compound	symmetry	system	theory	remark	result	observed
Bi2BaO4	C2/m	missing O atom (VO), Wyckoff position 4i (0.34, 0, 0.58)	DD-RSH-CAM	further charges may be stable	transition level above valence band (+2/0) 3.00 eV; transition level below conduction band (+2/0) 1.55 eV	-
monoclinic zirconium dioxide	P2_1/c	La-N pair (LaZr–NO)	r2SCAN	the host may rearrange around La_Zr–N_O(+4)	transition level above valence band (+4/+3) 0.32 eV	-
Cr2MoNbN2	P4mm	(001) plane strained biaxially by -1%	r2SCAN	-	lattice constant a 2.953 Å; lattice constant c 7.346 Å; density 8.320 g/cm³; mean distance to the nearest neighbour 2.060 Å; shortest distance from N to its first shell of neighbours 1.988 Å; longest distance from N to its first shell of neighbours 2.329 Å	-
Ag2SiS3	P21/c	-	r2SCAN	-	rms displacement along one axis at 298 K (Ag) 0.192 Å; rms displacement along one axis at 298 K (Si) 0.115 Å; rms displacement along one axis at 298 K (S) 0.133 Å	-
RuSr4O6	R-3c	-	r2SCAN	-	rms displacement along one axis at 298 K (Sr) 0.079 Å; rms displacement along one axis at 298 K (Ru) 0.058 Å; rms displacement along one axis at 298 K (O) 0.085 Å	-
Au3La	Fm-3m	-	r2SCAN	-	nearest neighbours (Au–Au) 3.08 Å; nearest neighbours (La–Au) 3.08 Å	-
C15H14N4O4	P-1	-	r2SCAN+rVV10 shifted to the HSE06 gap	-	refractive index at 589 nm (at 46° from b) 1.68; refractive index at 589 nm (at 44° from a) 2.00; refractive index at 589 nm (at 44° from b) 2.50	-
TaCu2AgS4	P-42m	-	r2SCAN	-	density 4.93 g/cm³; energy above competing phases -10 meV/atom; cohesive energy 4.49 eV/atom	-
RuWVNb	F-43m	-	r2SCAN	-	volume 15 Å³ per atom	-
RbTl4Br5	Immm	-	r2SCAN+rVV10	-	energy above hull 29 meV/atom; cohesive energy 2.90 eV/atom; density 5.89 g/cm³; formation energy with spin-orbit coupling -1.064 eV/atom	-
Mn2LaBaO5	P4/mmm	-	r2SCAN+U	-	states at the Fermi level per eV per atom of its element (Ba 5d) 0.001; states at the Fermi level per eV per atom of its element (La 5d) 0.007; states at the Fermi level per eV per atom of its element (La 4f) 0.007; states at the Fermi level per eV per atom of its element (Mn 3d) 0.19; states at the Fermi level per eV per atom of its element (O 2p) 0.056	-
Sn3Rh gate electrode on a-ZrO2	-	-	r2SCAN with HSE06 band edges	a learned potential made the glass; doubtful	hole barrier 3.658 eV	-
RuIrBi6	C2/m	-	r2SCAN+rVV10	-	electrons per atom (filled shells, Bi 6p) 3.1; band centre from the Fermi level (filled shells, Bi 6p) -2.54 eV	-
Zn2CuPd	P4/mmm	-	r2SCAN	-	unscreened plasma energy of free electrons 8.19 eV; least unscreened plasma energy over polarisations 7.86 eV; lowest plasmon 10.48 eV; plasmonic quality −ε1/ε2 at 633 nm 2.4; sunlight absorbed by an opaque piece 22 %; daylight through a 10 nm film 54 %	-
beta-lithium gallium oxide	-	-	PBE0	-	lattice constant a 5.405 Å; lattice constant b 6.358 Å; lattice constant c 5.015 Å	a = 5.406, b = 6.38, c = 5.013 Å (beta, orthorhombic, Pna2_1 setting, X-ray powder diffraction, on the paper's own axes)
tetragonal trinickel phosphide	-	-	r2SCAN	-	bulk modulus 221 GPa	bulk modulus 195 GPa (295 K, synchrotron XRD in a diamond anvil cell with neon)
Au6MgBa2Si	R-3m	-	r2SCAN	-	absorption of a small sphere in water (400 to 700 nm) 25 μm²/μm³; absorption of a small sphere in water (700 to 1350 nm) 5.3 μm²/μm³	-
spinel Co2ZnS4	-	-	r2SCAN	-	static dielectric constant 13	-
Ca2Pt6SiB	R-3m	-	r2SCAN	-	field gradient Vzz (B) -0.10 ×10²¹ V/m²; field gradient's asymmetry (B) 0.00; quadrupole coupling size (B) 0.097 MHz; highest NQR line (B) 0.049 MHz	-
MoZnMg2N4	I-42m	temperature: 600 K	r2SCAN	-	lattice thermal conductivity within one 100 nm grain (a) 8.2 W/(m K); lattice thermal conductivity within one 100 nm grain (b) 8.2 W/(m K); lattice thermal conductivity within one 100 nm grain (c) 5.7 W/(m K)	-
Sr2Ga3Al5	P-4m2	-	r2SCAN	-	plasma frequency 4.17 eV; rms Fermi velocity 7.97 ×10⁵ m/s; resistivity times mean free path 24.5 ×10⁻¹⁶ Ω m²; lowest plasma frequency 2.06 eV; highest plasma frequency 4.89 eV; resistivity times mean free path along best axis 18.3 ×10⁻¹⁶ Ω m²	-
In2CaSb	P4/mmm	under 4.5 GPa	PBEsol	-	volume 24 Å³ per atom	-
VW2Mo	Fm-3m	-	r2SCAN	-	volume 15 Å³ per atom	-
ScO(NO3)	I4/m	-	r2SCAN+rVV10	-	formation energy -1.7 eV per atom	-
Ag2ZnSiO4	Pc	-	r2SCAN	-	volume 13 Å³ per atom	volume 12.98 Å³/atom (diffraction)
ZnCdSi2As4(110)	I-4	top layer As, then ZnSi and, on the other side, top layer CdSiAs2, then As	r2SCAN	-	mean surface energy 0.67 J/m²; empty surface states below conduction bottom 0.51 eV; mean tensile surface stress averaged over directions 0.9 N/m	-
AlPt2MgLa	I-4m2	-	r2SCAN	-	electrons per atom (filled shells, La 5d) 2.1; band centre from the Fermi level (filled shells, La 5d) -2.89 eV; electrons per atom (filled shells, La 4f) 0.2; band centre from the Fermi level (filled shells, La 4f) -2.35 eV; electrons per atom (filled shells, Pt 5d) 9.1; band centre from the Fermi level (filled shells, Pt 5d) -3.67 eV	-
Ba3Ge2B6O16	P-1	positive charge carriers (holes)	HSE06 + spin-orbit coupling	The holes are so heavy that they may hop rather than move in bands, which the calculation assumes	Seebeck coefficient at 300 K (doping 1e+18 per cm³) 721 μV/K; Seebeck coefficient at 300 K (doping 1e+19 per cm³) 523 μV/K; Seebeck coefficient at 300 K (doping 1e+20 per cm³) 325 μV/K; Seebeck coefficient at 300 K (doping 1e+21 per cm³) 132 μV/K	-
ThGeSe	I4/mmm	-	r2SCAN + spin-orbit coupling	The undoped crystal's own electrons and holes change the coefficient by 10 μV/K or more up to 10²¹ per cm³ at 300 K, up to 10²¹ at 600 K and up to 10²¹ at 900 K, and the second set's often at heavier doping and lower temperature too. Those values hang on the overlap, and on giving electrons and holes the same relaxation time. r2SCAN can close a real gap	undoped Seebeck coefficient with scattering by density of states (300 K) 24 μV/K; undoped Seebeck coefficient with scattering by density of states (600 K) 40 μV/K; undoped Seebeck coefficient with scattering by density of states (900 K) 39 μV/K	-
hexagonal GaYO3	P6_3cm	-	r2SCAN	-	energy above hull 38 meV/atom; cohesive energy 6.09 eV/atom; density 5.58 g/cm³	-
Ga2Zn2YLa2	R-3m	-	r2SCAN	-	volume 23 Å³ per atom	-
Pd2IrY4	R-3m	-	r2SCAN	-	permittivity at 633 nm (ε1) -3.4; permittivity at 633 nm (ε2) 12	-